Crystal  Space group  System  Functional  Mean atomic volume [Å^3/atom]  lab value
alpha-cristobalite SiO2  P41212  +2% uniaxial strain along [001]  DFT (PBEsol)  15.2  unstrained SiO2 (P41212): volume = 14.36 Å³/atom (301 K, diffraction)
Fe5CoPt4  Pmmm, no. 47  -  DFT (r2SCAN)  13.5  -
InGa2Al3As4Sb2  Cm  -1.5% uniaxial strain along [100]  HISS  25.2  -
SbSeCl  C2/m  +3% biaxial strain in the (100) plane  DFT-LDA  26.4  -
Lu2S3  Fddd, no. 70  -  DFT (r2SCAN)  24.1  -
Mg5SSe4  I4/mmm  -0.75% biaxial strain in the (001) plane  DFT (PBEsol)  19.4  -
Rb2UPuO6  Fm-3m, no. 225  -  r2SCAN+U  16.3  -
NaAgF5  C2/c, no. 15  -  DFT (r2SCAN)  15.4  -